{"formula": "alpha-CaB4O7", "xc": "optB88-vdW", "cell length a [Å]": 7.798, "b [Å]": 9.907, "c [Å]": 14.446, "lattice parameter β [degrees]": 121.59}
{"formula": "Cr", "sg": "Im-3m", "xc": "BEEF-vdW", "cell length a [Å]": 2.889, "expt.": "a = 2.88 Å"}
{"formula": "AlAu2Pd3", "sg": "Cmmm", "case": "biaxially strained by -2% in the (001) plane", "xc": "DFT (r2SCAN)", "cell length a [Å]": 4.087, "b [Å]": 12.23, "c [Å]": 7.409, "ρ [g/cm^3]": 13.27, "average nearest-neighbor distance [Å]": 2.677, "minimum first-shell distance around Pd [Å]": 2.624}
{"formula": "CdUBa2O6", "sg": "Fm-3m", "xc": "hybrid DFT (HSE06)", "cell length a [Å]": 8.636, "ρ [g/cm^3]": 7.437, "average nearest-neighbor distance [Å]": 2.276}
{"formula": "Magnéli phase Ti4O7", "xc": "SCAN", "cell length a [Å]": 5.607, "b [Å]": 6.875, "c [Å]": 7.147, "lattice angle α [degrees]": 63.61, "lattice parameter β [degrees]": 70.74, "interaxial angle gamma [degrees]": 75.09, "expt.": "a = 5.593 Å (X-ray diffraction, on the paper's own axes)"}
{"formula": "omeiite (OsAs2)", "sg": "Pnnm", "xc": "rVV10", "cell length a [Å]": 5.529, "b [Å]": 6.326, "c [Å]": 3.094, "expt.": "a = 5.412, b = 6.19, c = 3.013 Å (diffraction, on the paper's own axes)"}
{"formula": "MnCsBr3", "sg": "P6_3/mmc", "xc": "SCAN", "cell length a [Å]": 7.642, "c [Å]": 6.438, "expt.": "a = 7.609 Å (CsNiCl3 type)"}
{"formula": "Al2GaBN4", "sg": "I-4", "case": "biaxially strained by -3% in the (001) plane", "xc": "DFT (PBEsol)", "cell length a [Å]": 4.107, "c [Å]": 8.623, "ρ [g/cm^3]": 4.351, "average nearest-neighbor distance [Å]": 1.709, "minimum first-shell distance around B [Å]": 1.603, "longest B–neighbour distance in the first coordination sphere [Å]": 1.603}
{"formula": "SrMg2Rh2", "sg": "I4/mmm", "case": "Ca substituting for Mg, 25% Ca", "xc": "DFT (r2SCAN)", "cell length a [Å]": 4.419, "c [Å]": 11.32, "average of the 4 shortest interatomic distances from the doping site [Å]": 2.792, "per-atom volume change ΔV/V0 [%]": 5.348}
{"formula": "GaHf2Sb3", "sg": "P-4m2", "xc": "DFT (r2SCAN)", "cell length a [Å]": 3.911, "c [Å]": 8.677, "ρ [g/cm^3]": 9.906, "average nearest-neighbor distance [Å]": 2.899, "minimum first-shell distance around Hf [Å]": 2.966, "longest Hf–neighbour distance in the first coordination sphere [Å]": 3.088, "expt.": "a = 3.898, c = 8.627 Å (X-ray powder diffraction)"}
{"formula": "Cu2SrSnSe4", "sg": "I-42m", "xc": "DFT (r2SCAN)", "cell length a [Å]": 6.729, "c [Å]": 8.901, "ρ [g/cm^3]": 5.350, "average nearest-neighbor distance [Å]": 2.586, "minimum first-shell distance around Se [Å]": 2.507, "longest Se–neighbour distance in the first coordination sphere [Å]": 2.539}
{"formula": "Al2Li2SeS3", "sg": "C2", "xc": "DFT (r2SCAN)", "cell length a [Å]": 11.73, "b [Å]": 5.616, "c [Å]": 5.678, "ρ [g/cm^3]": 2.448, "average nearest-neighbor distance [Å]": 2.321, "β (conventional cell) [degrees]": 118.2}
{"formula": "parawollastonite-type CdSiO3", "xc": "DFT (r2SCAN)", "cell length a [Å]": 6.978, "b [Å]": 7.278, "c [Å]": 15.083, "lattice parameter β [degrees]": 94.84, "expt.": "a = 6.946, b = 7.256, c = 15.07 Å (on the paper's own axes)"}
{"formula": "Cu2PtNi", "sg": "C2/m", "xc": "DFT (r2SCAN)", "cell length a [Å]": 4.560, "b [Å]": 2.633, "c [Å]": 8.439, "ρ [g/cm^3]": 12.69, "average nearest-neighbor distance [Å]": 2.513, "avg. distance from Ni to its 12 NNs [Å]": 2.553}
{"formula": "Pt2Co4Fe2Mn", "sg": "P3m1", "case": "biaxially strained by +1% in the (0001) plane", "xc": "DFT (PBEsol)", "cell length a [Å]": 2.643, "c [Å]": 18.18, "ρ [g/cm^3]": 11.97, "average nearest-neighbor distance [Å]": 2.472, "minimum first-shell distance around Fe [Å]": 2.415, "longest Fe–neighbour distance in the first coordination sphere [Å]": 2.652}
{"formula": "Bi4Pd3Ce3", "sg": "I-43d", "xc": "LAK", "cell length a [Å]": 10.243, "expt.": "a = 10.058 Å (cubic Y3Sb4Au3 type, XRD)"}